Calculated properties

Au3GeBi2 (Imm2)
functional: r2SCAN meta-GGA
field gradient's asymmetry (Ge): 0.94
quadrupole coupling size (Ge): 4.09 MHz
highest NQR line (Ge): 0.630 MHz
field gradient Vzz (Bi): 13.7 ×10²¹ V/m²
field gradient's asymmetry (Bi): 0.06

LuAl2Si2 (P-3m1), +1.6% biaxial strain in the (0001) plane
functional: PET-OMat-S (machine-learned potential)
lowest optical phonon at the zone centre (negative if imaginary): 140.5 cm⁻¹

AgIn(SO4)2 (R-3)
functional: r2SCAN meta-GGA
mean electron mass: 0.50 electron masses

AgHfO(PO4) (C2/c)
functional: r2SCAN meta-GGA
shear modulus: 35.1 GPa
Young's modulus: 94.4 GPa
Poisson ratio: 0.35
density: 6.29 g/cm³
hydrostatic bulk modulus: 89.7 GPa
universal anisotropy index: 6.4

NbFeGe (P4/nmm)
functional: r2SCAN meta-GGA
resistivity times mean free path along worst axis: 33.5 ×10⁻¹⁶ Ω m²

Ti3MoGa2 (Cmmm)
functional: HSE06 hybrid DFT
density of states within about 0.2 eV of the Fermi level: 0.235 states/eV per atom
shear modulus (Hill average): 76.55 GPa
Young's modulus (Hill average): 197.0 GPa
Poisson's ratio (Hill average): 0.287
longitudinal speed of sound in a polycrystal: 6.154 km/s
transverse speed of sound in a polycrystal: 3.365 km/s

NaYGeO4 (Pnma), at 300 K
functional: r2SCAN meta-GGA
lattice thermal conductivity (a): 4.2 W/(m K)
lattice thermal conductivity (b): 6.0 W/(m K)
lattice thermal conductivity (c): 4.9 W/(m K)

cobalt disulphide (Pa-3)
functional: r2SCAN meta-GGA
largest atomic moment: 1.05 μB
magnetisation: 0.28 T
size of the spin polarisation at Fermi level: 100 %
lead of parallel spins over the best other order: 68 meV per magnetic atom
lab value: ordered moment = 0.85 μB (for Co, neutron diffraction), saturation moment per atom = 0.28 μB (pyrite)

NH4VO2(SO4)·3H2O (P21)
functional: r2SCAN+rVV10
electron mass (at 2° from a): 2.1 m_e
electron mass (along b): 19 m_e

multilayer Ti3C2 MXene
functional: r2SCAN meta-GGA
unscreened plasma energy of free electrons: 2.81 eV
least unscreened plasma energy over polarisations: 2.05 eV
lowest plasmon: 12.53 eV
sunlight absorbed by an opaque piece: 49 %
daylight through a 10 nm film: 29 %
width of hyperbolic range: 0.00 eV

CsRbHgGeSe4 (I-4)
functional: r2SCAN meta-GGA
mean electronic relative permittivity: 5.677
long-wavelength refractive index (mean over directions): 2.383

Cr3MnSe8 (R-3m)
functional: r2SCAN+rVV10
net moment: 0.8 μB per atom

K2NdAcO4 (P2/m)
functional: HSE06 hybrid DFT
remark: 4f levels left out
calculated band gap: 4.7 eV

Ag2HgGeSOTe2 (P1)
functional: DFT (PBEsol)
longest distance from Ag to its first shell of neighbours: 2.962 Å

K2Co(SeO4)2·2H2O (P-1)
functional: r2SCAN+U
mean spins with what they induce (Co): 3 μB

TiTa2NiSi4 (Pmm2), at 3 GPa
functional: BEEF-vdW
density of states within about 0.2 eV of the Fermi level: 0.659 states/eV per atom

hexagonal lithium zinc antimonide (P63mc)
functional: r2SCAN meta-GGA
field gradient Vzz (Li): 0.024 ×10²¹ V/m²
field gradient's asymmetry (Li): 0.00
quadrupole coupling size (Li): 0.023 MHz
highest NQR line (Li): 0.011 MHz
field gradient Vzz (Zn): 0.81 ×10²¹ V/m²
field gradient's asymmetry (Zn): 0.00

Mg5BeNiS8 (Immm)
functional: HSE06 hybrid DFT
volume: 17 Å³ per atom

marcasite-type RuTe2 (Pnnm)
functional: r2SCAN+SOC
remark: The undoped crystal's own electrons and holes change the coefficient by 10 μV/K or more up to 10¹⁸ per cm³ at 600 K and up to 10¹⁹ at 900 K, and the second set's often at heavier doping and lower temperature too. Those values hang on the gap, and on giving electrons and holes the same relaxation time. r2SCAN usually makes a gap too narrow. HSE06 gives these bands a gap of 0.97 eV
undoped Seebeck coefficient (300 K): 322 μV/K
undoped Seebeck coefficient (600 K): 131 μV/K
undoped Seebeck coefficient (900 K): 41 μV/K

SrMg2IrGa (P4/mmm)
functional: r2SCAN meta-GGA
remark: metallic, and in good metals electrons carry most of the heat
bulk over shear modulus: 2.48
longitudinal sound speed: 4.24 km/s
transverse sound speed: 2.17 km/s
mean sound speed: 2.43 km/s
Debye temperature: 250 K
minimum lattice thermal conductivity: 0.57 W/(m K)

Rb2TlVI6 (R-3)
functional: r2SCAN+U+rVV10
calculated least direct gap: 0.97 eV
calculated band gap with spin-orbit coupling: 0.88 eV

Ta4Fe4Si7 (I4/mmm)
functional: r2SCAN meta-GGA
plasma frequency: 2.29 eV
rms Fermi velocity: 2.41 ×10⁵ m/s
resistivity times mean free path: 24.5 ×10⁻¹⁶ Ω m²
lowest plasma frequency: 2.16 eV
highest plasma frequency: 2.54 eV
resistivity times mean free path along best axis: 21.9 ×10⁻¹⁶ Ω m²

2H-silver gallate
functional: r2SCAN+SOC
remark: The undoped crystal's own electrons and holes change the coefficient by 10 μV/K or more up to 10¹⁸ per cm³ at 900 K, and the second set's often at heavier doping and lower temperature too. Those values hang on the gap, and on giving electrons and holes the same relaxation time. r2SCAN usually makes a gap too narrow. HSE06 gives these bands a gap of 2.05 eV
undoped conductivity over relaxation time (a, 900 K): 0.014 ×10¹⁸ per Ω m s
undoped conductivity over relaxation time (c, 900 K): 0.024 ×10¹⁸ per Ω m s

KNaSn2Cl6 (R3), neutral point defect K_{Sn} (6-fold site), 30-atom cell
functional: DFT-LDA
remark: doubtful: the moment doesn't fit the electron count, so bands are partly filled on this k-mesh
calculated widest gap near the Fermi level: 2.203 eV
calculated gap between filled and empty levels: 0.000 eV